formula & symmetry & system & functional & volume per atom [Å³ per atom] & experiment \\
\hline
calcite-type InBO3 & R-3c & - & PET-MAD-S 1.6 (machine-learned potential) & 10.5 & volume = 10.36 Å³/atom (296 K, diffraction) \\
Co2C & P42/mnm & - & PBE & 9.3 & Co2C (Pnnm): volume = 9.38 Å³/atom (diffraction) \\
Ba$_{2}$CuO$_{2}$Cl & R-3m & under uniaxial strain of +0.5% in the [0001] direction & PET-MAD-S 1.6 (machine-learned potential) & 25.2 & unstrained Ba2CuO2Cl (R-3m): volume = 24.99 Å³/atom (diffraction) \\
BiHg2BeF7 & Pc & - & HSE06 & 22.2 & - \\